Calculated properties

tetragonal La-Mg-Fe-Al compound LaMgFeAl₂ (P4/mmm)
functional: DFT-r2SCAN
mean interband ε″ (800–2500 nm): 19

Mg2V4CN (P-3m1)
functional: DFT-PBEsol
resistivity ρ at 300 K: 38.0 μΩ cm

tetragonal Fe-Ni compound Fe₄Ni (I4/m), double counting: fixed, bands: r2scan, kelvin: 600
functional: r2SCAN+DMFT at 600 K with a fixed double counting, paramagnetic
PM-state E_gap (DMFT): 0.0 eV
largest long-time local moment (z component, paramagnetic DMFT): 1.89 Bohr magnetons
largest unscreened (instantaneous) local moment along one axis within DMFT: 2.40 Bohr magnetons

ZrRu₂ on a diamond (111) substrate
functional: r2SCAN with HSE06 band edges
remark: this method failed its lab check
n-type SBH: 3.94 eV
p-type SBH: 1.35 eV

NiPS₃ (001) [C2/m]/Si (111) [Fd3̄m] stack
functional: r2SCAN+rVV10 with HSE06 band edges
VBM of NiPS₃ relative to Si: -1.07 eV
CBM of NiPS₃ relative to Si: 0.809 eV

tetragonal Rh-Cu compound RhCu₈ (I4/mmm)
functional: DFT-r2SCAN
bulk modulus B0: 175 GPa

CuHg2AlS4 (I-4)
functional: DFT-r2SCAN
formation energy: -0.59 eV/atom

orthorhombic europium bismuth sulfide EuBi₂S₄ (Pnma)
functional: DFT-r2SCAN
ΔE_hull: 20 meV/atom
cohesive energy per atom: 3.65 eV/atom
density ρ: 6.69 g cm⁻³
E_form (SOC): -0.917 eV/atom

monoclinic silver cadmium gallium telluride AgCdGaTe₃ (Cm)
functional: G0W0 from r2SCAN (with r2SCAN's spin-orbit coupling added)
theoretical lowest direct energy gap at the G0W0 level including spin–orbit interaction: 0.73 eV
theoretical difference between the direct and fundamental band gaps (G0W0+SOC): 0.00 eV

tetragonal LaCeMn₂Sb₂O₂ (P4mm)
functional: DFT-r2SCAN
average Bader charge of La: 2.00 e
average Bader charge of Ce: 1.99 e
average Bader charge of Mn: 0.63 e
average Bader charge of Sb: -1.27 e
average Bader charge of O: -1.36 e

MnV2(PO4)3 (C2/c)
functional: r2SCAN+U
saturation magnetic polarisation Js: 0.11 T
spin polarization ratio at the Fermi level: -100 %

hexagonal Hf-Pt-Al compound Hf₆PtAl₂ (P6̄2m), at a pressure of 2 GPa
functional: DFT-r2SCAN
frequency of the lowest Γ-point optical mode (negative values denote imaginary frequencies): 86.77 1/cm

orthorhombic lanthanum uranium selenide La₂USe₅ (Pnma)
functional: r2SCAN+rVV10
U-projected spin moment magnitude from a calculation with spin-orbit coupling: 1.83 Bohr magnetons

8H-ZnS (P63mc)
functional: DFT-r2SCAN
shear modulus: 35.7 GPa
Young modulus: 93.0 GPa
ν: 0.30
density ρ: 4.13 g cm⁻³
bulk modulus (K): 78.4 GPa
AU: 0.17
experiment: ZnS (F-43m): Poisson's ratio = 0.32 (295 K, Voigt-Reuss-Hill average of measured elastic constants); ZnS (wurtzite, P63mc): density = 4.1 g/cm³ (300 K); ZnS (zinc blende, F-43m): Young's modulus = 74.5 GPa; ZnS (zincblende, F-43m): bulk modulus = 75 GPa; ZnS (β, F-43m): shear modulus = 31.2 GPa

orthorhombic nickel rhodium phosphide Ni₂RhP (Cmcm)
functional: DFT-r2SCAN
volume-normalized absorption cross section of a small nanosphere in water (400–700 nm): 18 μm²/μm³
volume-normalized absorption cross section of a small nanosphere in water (700–1350 nm): 5.3 μm²/μm³

Sr3Pt2Au (Cmmm)
functional: DFT-r2SCAN
unscreened Drude plasma energy: 4.49 eV
smallest principal value of unscreened ħω_p: 4.25 eV
lowest plasmon frequency: 10.16 eV
plasmonic quality factor −ε1/ε2 at 633 nm: 0.08
opaque-surface solar absorptance α_sol: 47 %
light transmittance τv of a 10 nm layer: 29 %

orthorhombic Zr₆CCl₁₄ (Cmce)
functional: DFT-r2SCAN
electron effective mass m*: 7.90 m₀

86.2SiO₂-6.4B₂O₃-7.4SrO glass (mol%)
functional: r2SCAN with HSE06's shift
remark: a learned potential made the glass
theoretical Tauc optical gap: 7.261 eV
refractive index at 633 nm: 1.462

tetragonal titanium niobium molybdenum silicide Ti₃NbMoSi₃ (P4mm), at the lattice parameters of Ti₃NbMoAl₃
functional: DFT-PBEsol
magnetization M: 0.12 μB/atom

tetragonal Ni-Cu compound Ni₄Cu (I4/m)
functional: DFT-r2SCAN
volume-normalized absorption cross section of a small nanosphere in water (400–700 nm): 16 μm²/μm³
volume-normalized absorption cross section of a small nanosphere in water (700–1350 nm): 3.2 μm²/μm³

orthorhombic Au-Zn compound Au₅Zn₂ (Ibam)
functional: DFT-r2SCAN
average Bader charge of Au: -0.27 e
average Bader charge of Zn: 0.67 e

tetragonal CaYON (P4/mmm)
functional: DFT-r2SCAN
n-type DOS effective mass: 0.41 m₀
electron effective density of states (Nc) at room temperature: 6.6e+18 per cm³
energy offset of the second conduction band from the first: 2.64 eV
hole mass: 0.42 m₀
valence-band density-of-states effective mass: 1.0 m₀
NV (300 K): 2.5e+19 per cm³

La2Ag3Al (Cm)
functional: DFT-r2SCAN
theoretical electronic band gap: 0.00 eV

tetragonal Mg-Cr-In compound MgCrIn₅ (P4/mmm)
functional: r2SCAN with spin–orbit coupling
magnetic anisotropy constant K: 0.039 MJ/m³
magnetocrystalline anisotropy energy: 0.041 meV per magnetic atom
spin magnetization μ₀M: 0.27 T

trigonal Ba-Mg-In compound Ba₂MgIn₆ (P3̄m1)
functional: DFT-r2SCAN
unscreened Drude plasma energy: 3.55 eV
smallest principal value of unscreened ħω_p: 2.58 eV
lowest plasmon frequency: 10.33 eV
plasmonic quality factor −ε1/ε2 at 633 nm: 0.31
opaque-surface solar absorptance α_sol: 34 %
light transmittance τv of a 10 nm layer: 22 %

GeO₂ (100) [P4₂/mnm] deposited on Ge (100) [Fd3̄m]
functional: r2SCAN+rVV10
shortest nearest-neighbour distance across the interface: 1.89 Å
interface dipole (ID): 1.79 eV

tetragonal Ca-Au-Al compound CaAu₅Al (I4̄m2)
functional: DFT-r2SCAN
remark: elastically unstable
density ρ: 13.2 g cm⁻³

orthorhombic dicalcium ruthenate (Cmce)
functional: DFT-r2SCAN
transport spin polarization: -100 %

monoclinic lithium zinc platinum oxide Li₃Zn₂PtO₆ (C2/m)
functional: DFT-HSE06
magnitude of the largest Pt magnetic moment within atomic spheres: 0.34 Bohr magnetons
magnitude of the largest O magnetic moment within atomic spheres: 0.10 Bohr magnetons

MgWO4 (I41/amd)
functional: r2SCAN shifted to the HSE06 gap
direct absorption onset at α = 1 μm⁻¹: 6.24 eV
theoretical optical absorption onset relative to Eg: 0.17 eV
direct absorption onset at α = 10 μm⁻¹: 6.51 eV
absorption coefficient at 589 nm from direct transitions: 0.00 per μm
photovoltaic efficiency limit of a 0.5 μm film from direct optical transitions: 0.0 %

rhombohedral magnesium hafnate (R3̄)
functional: MACE-MPA-0 (machine-learned potential)
remark: without LO-TO splitting
highest Γ-point phonon frequency: 633 1/cm

cubic Ba₂CaTeO₆ (Fm3̄m), F on the O site, Δμ at the growth limit of lowest defect ΔHf
functional: r2SCAN with HSE06 band edges
formation energy at the VBM for charge state +1: -1.66 eV
formation energy at the VBM for charge state 0: 2.19 eV
formation energy at the VBM for charge state -1: 5.78 eV